Formula; Symmetry; Case; Functional; Remark; ω_max(Γ) [cm-1]; lab value
rhombohedral Mg2ScCr3Se8; R-3m, No. 166; -; r²SCAN; without LO-TO splitting; 296; -
cubic TiAuIn; F-43m, No. 216; -; GGA-PBEsol; without LO-TO splitting; 199; -
trigonal SrMgZnF6; P-31c, No. 163; -; r²SCAN; without LO-TO splitting; 524; -
CsRbTe2; Pmc21; -; PET-OMat-S+D3(BJ) (machine-learned potential); without LO-TO splitting; 160; -
hexagonal Ba4Al5; P63/mmc, No. 194; -; r²SCAN; without LO-TO splitting; 288; -
YZn2Ga2; I4/mmm; at 4.5 GPa; r²SCAN; without LO-TO splitting; 278; -
D022 VAl3; I4/mmm; -; HISS; without LO-TO splitting; 410; -
kesterite copper zinc tin selenide; I-4, No. 82; at 4.5 GPa; GGA-PBEsol; without LO-TO splitting; 244; Cu2ZnSnSe4 (I-4) at ambient pressure: highest zone-centre phonon 236 cm⁻¹ (powder, Raman)
rhombohedral Ni5AuSn6; R-3, No. 148; at 12 GPa; PET-OMat-S (machine-learned potential); without LO-TO splitting; 295; -
tetragonal strontium hafnium oxide; P4mm, No. 99; -; r²SCAN; "has imaginary modes; without LO-TO splitting"; 589; -
tetragonal Tl4HgBr6; P4/mnc, No. 128; -; r2SCAN+rVV10; without LO-TO splitting; 209; -
RuAl2; Fddd; +1.5% uniaxial strain along [010]; r²SCAN; without LO-TO splitting; 478; -
cubic Y3InO; Pm-3m, No. 221; -; DFT-LDA; without LO-TO splitting; 427; -
InScN2; I-42d; -; GGA-PBEsol; without LO-TO splitting; 609; -
rhombohedral BaSrS2O8; R-3, No. 148; at 5 GPa; HSE; without LO-TO splitting; 1211; -
stranskiite (CuZn2(AsO4)2); -; -; r²SCAN; without LO-TO splitting; 871; -